First-principles data

15R-SiC, -0.8% uniaxial strain along [1-100] by GGA-PBEsol -> V/N 10.3 Å3/atom; vs experiment: unstrained SiC (P3m1): volume 10.34 Å³/atom (diffraction)
TiGeO4 (space group I-4m2, #119), +2% biaxial strain in the (001) plane by rigid-ion Morse (force field) -> V/N 11.0 Å3/atom
ZrSe2 (space group P-3m1, #164) by HSE06+D3 -> V/N 23.8 Å3/atom
Rb4N2Cl3 (space group C2/c, #15) by r²SCAN+rVV10 -> V/N 31.2 Å3/atom
MgLa2CoC (space group P4/mmm) by HSE06 hybrid DFT -> V/N 21.7 Å3/atom
ZrAgGa2 (space group P4/mmm) by DFT-LDA -> V/N 16.6 Å3/atom
CaLa2SnO6 (space group R-3) by r2SCAN meta-GGA -> V/N 14.5 Å3/atom
Ag3P11 (space group Cm, #8) by HSE06 hybrid DFT -> V/N 20.7 Å3/atom; vs experiment: volume 20.31 Å³/atom (diffraction)